At the r²SCAN+U level, TiVO₄ [#12] shows a C_V,m at 50 K of 9.6 J/(mol K), a C_V,m at 100 K of 36.6 J/(mol K), a C_V,m at 200 K of 82.8 J/(mol K), a C_V,m at 298 K of 108.6 J/(mol K), a C_V,m at 600 K of 136.2 J/(mol K) and a C_V,m at 1000 K of 144.6 J/(mol K).

According to PBEsol+DMFT, FeIr₂Rh [#119] (at p = 4 GPa) has an electronic specific-heat coefficient γ of 34.744 mJ/(mol K²).

In the lab, NbS2 (P63/mmc) shows a Sommerfeld coefficient of 18.39 mJ/(mol K²) (below 10 K, from the heat capacity, on a polycrystal). At the PBEsol+DMFT level, 3R-NbS2 [R3m] shows an electronic specific-heat coefficient γ of 7.410 mJ/(mol K²).

According to r²SCAN, YIr₃B₂ [#191] has an E above hull of 13 meV/atom, an atomization energy per atom of 7.07 eV atom⁻¹, a DOS(E_F) of 0.30 per eV per atom, a bare Sommerfeld coefficient of 4.26 mJ/(mol K²), a density of 14.23 g/cm3 and a spin-orbit-corrected formation energy per atom of -0.735 eV atom⁻¹.

At the r²SCAN+rVV10 level, TlEuS₂ [#166] shows an E above hull of 34 meV/atom, an atomization energy per atom of 4.16 eV atom⁻¹, a DOS(E_F) of 0.65 per eV per atom, a bare Sommerfeld coefficient of 6.16 mJ/(mol K²), a density of 6.58 g/cm3 and a spin-orbit-corrected formation energy per atom of -1.415 eV atom⁻¹.

At the r²SCAN level, V12MoSn3 [Pmmm] shows an E above hull of 44 meV/atom, an atomization energy per atom of 4.55 eV atom⁻¹, a DOS(E_F) of 1.04 per eV per atom, a bare Sommerfeld coefficient of 39.0 mJ/(mol K²), a density of 7.44 g/cm3 and a spin-orbit-corrected formation energy per atom of -0.088 eV atom⁻¹.

At the r²SCAN+rVV10 level, Mn₂Te₂Se [#166] shows an E above hull of 63 meV/atom, an atomization energy per atom of 3.48 eV atom⁻¹, a DOS(E_F) of 0.28 per eV per atom, a bare Sommerfeld coefficient of 3.30 mJ/(mol K²), a density of 6.08 g/cm3 and a spin-orbit-corrected formation energy per atom of -0.554 eV atom⁻¹.

At the r²SCAN level, Mg₂Cu₃In [#194] shows an E above hull of 0.0 meV/atom, an atomization energy per atom of 3.05 eV atom⁻¹, a DOS(E_F) of 0.26 per eV per atom, a bare Sommerfeld coefficient of 3.66 mJ/(mol K²) and a density of 6.13 g/cm3.

According to PBEsol+DMFT, a (110)-oriented manganese mononitride surface (MnN) [#87] (10.5 Å thick film) has an electronic specific-heat coefficient γ of 6.546 mJ/(mol K²).

According to r²SCAN, cesium trifluorostannate (CsSnF3) [#62] has an entropy of lattice vibrations at 50 K of 37.5 J/(mol K), an entropy of lattice vibrations at 100 K of 84.0 J/(mol K), an entropy of lattice vibrations at 200 K of 150.0 J/(mol K), an entropy of lattice vibrations at 298 K of 194.5 J/(mol K), an entropy of lattice vibrations at 600 K of 278.0 J/(mol K) and an entropy of lattice vibrations at 1000 K of 341.0 J/(mol K).

At the r²SCAN level, cadmium hexacyanoruthenate(II) (Cd2Ru(CN)6) [#162] shows an entropy of lattice vibrations at 50 K of 32 J/(mol K), an entropy of lattice vibrations at 100 K of 94 J/(mol K), an entropy of lattice vibrations at 200 K of 213 J/(mol K), an entropy of lattice vibrations at 298 K of 309 J/(mol K), an entropy of lattice vibrations at 600 K of 513 J/(mol K) and an entropy of lattice vibrations at 1000 K of 681 J/(mol K).

According to r²SCAN+rVV10, BaSrMgAsP [#36] has an entropy of lattice vibrations at 50 K of 22.0 J/(mol K), an entropy of lattice vibrations at 100 K of 65.0 J/(mol K), an entropy of lattice vibrations at 200 K of 133.5 J/(mol K), an entropy of lattice vibrations at 298 K of 179.0 J/(mol K), an entropy of lattice vibrations at 600 K of 263.5 J/(mol K) and an entropy of lattice vibrations at 1000 K of 326.5 J/(mol K).